Simulation summary

r2SCAN run on Al2GaPAs2 (P3m1), pressure: 1 GPa finished: lowest optical phonon frequency at Γ (imaginary shown as negative) = 64.16 cm-1, mean phonon thermal conductivity κ_ph at a temperature of 300 K = 39.14 W/(m K), in-plane (⊥ c) lattice thermal conductivity at room temperature = 44.59 W/(m K), κ_ph ∥ c at room temperature = 28.23 W/(m K), average κ_L at room temperature (isotopically pure) = 39.66 W/(m K)
r2SCAN run on MoTi3 (R-3m) finished: maximum local moment m_max = 1.03 μ_B, J_s = 0.40 T, magnitude of the spin polarisation of the Fermi-level density of states = 53 %, energetic preference for ferromagnetism over the lowest-lying alternative ordering = 86 meV per magnetic atom
r2SCAN run on Ag2SrSiSeS3 (P1) finished: phonon free energy at 50 K = 33 meV/atom, phonon free energy at 100 K = 27 meV/atom, phonon free energy at 200 K = 3 meV/atom, phonon free energy at 298 K = -30 meV/atom, phonon free energy at 600 K = -176 meV/atom, phonon free energy at 1000 K = -427 meV/atom
r²SCAN+rVV10 run on AsSe (P-3m1) finished: bulk modulus B = 40 GPa
r2SCAN run on Al7Zn4Y3 (C2/m) finished: color coordinate L* = 81, redness (a*) = 0.00, CIE 1976 b* coordinate = -1, metric chroma C*_ab = 1
r2SCAN run on CdAs (Pbca) finished: optical dielectric constant = 17.8, ionic permittivity = 10.4, n = 4.22, optical birefringence = 0.137, electronic zero-frequency reflectivity R(0) = 0.381, electronic part of the polarisability (α_el) = 9.71 Å³ per formula unit
r²SCAN shifted to the HSE06 gap with spin–orbit coupling run on YbBPO5 (P3221) finished: E_onset (direct absorption, α = 1/μm) = 4.29 eV, calculated absorption onset relative to the band gap = 1.48 eV, E_onset (direct absorption, α = 10/μm) = 4.72 eV, optical absorption coefficient for vertical transitions at a wavelength of 589 nm = 0.00 per μm, ideal solar cell efficiency for a 0.5 μm thick absorber with direct absorption only = 3.2 %
OFR2 run on FePt (Amm2) finished: E_form = -0.13 eV atom⁻¹ [observed: FePt (P4/mmm): formation enthalpy = -45.9 kJ/mol, or -0.238 eV per atom]